Simulation summary

baddeleyite (ZrO2)
functional: PBEsol
B0: 179 GPa
lab value: bulk modulus 187 GPa (single crystal, average of single-crystal elastic constants from Brillouin scattering)

antifluorite K2S
functional: PBEsol
calculated direct band gap: 2.601 eV

TiPt2NiSi4 (Pm)
functional: PBE
DOS within ~0.2 eV of EF: 0.569 states/eV per atom

LiBO2 (Pna21)
functional: r2SCAN+rVV10
net spin moment: 0.0 Bohr magnetons per atom

MgAs (F-43m)
functional: r2SCAN+rVV10
calculated electronic band gap: 0.0 eV

SrRh4Ga3Ge3 (P-6m2)
functional: r2SCAN
α_sol (flat surface): 36 %
plasmonic quality factor −ε1/ε2 at 633 nm: 0.40
optical reflectivity at a wavelength of 633 nm: 61 %
visible light transmission (VLT) at 10 nm film thickness: 29 %
reflectance contrast between polarisations at 633 nm: 6 points
avg. imaginary dielectric constant from band-to-band transitions (800–2500 nm): 52.1

MgRh6Sb4 (P-6m2)
functional: r2SCAN
E_f: -0.4 eV/atom

BeH2 (I-42d), (112) surface
functional: r2SCAN
surface energy γ: 0.4 J/m²

AgScS2 (R3m)
functional: r2SCAN+rVV10
density: 4.38 g/cm³
E_compound − E_competing phases: 11 meV per atom
energy of cohesion: 4.81 eV/atom

LiTl (Pm-3m)
functional: PBEsol with the coupling to phonons
γ: 2.73 mJ/(mol K²)

ordered AlAs0.75Sb0.25 (R3m)
functional: PET-OMAD-S+D3(BJ) (machine-learned potential)
frequency of the lowest Γ-point optical mode (negative values denote imaginary frequencies): 44.49 cm⁻¹

hcp Tc (P63/mmc)
functional: LDA
DOS within ~0.2 eV of EF: 1.003 states/eV per atom
average Fermi velocity: 5.458 10⁵ m/s

K3Cu3Mn2O10 (Cm)
functional: r2SCAN+U
net spin moment: 0.0 Bohr magnetons per atom

BaBe2O3 (P63/mmc)
functional: r2SCAN+rVV10
density: 4.29 g/cm³
energy of cohesion: 5.97 eV/atom

NiCu3 (P4/mmm)
functional: PBEsol
bulk resistivity at room temperature: 3 micro-ohm cm
lab value: Cu0.75Ni0.25 (alloy, Fm-3m): resistivity 30.6 μΩ cm (polycrystal, 293 K, annealed, nominal composition)

CuBe2BS4 (P-421m)
functional: r2SCAN
E_f: -0.8 eV/atom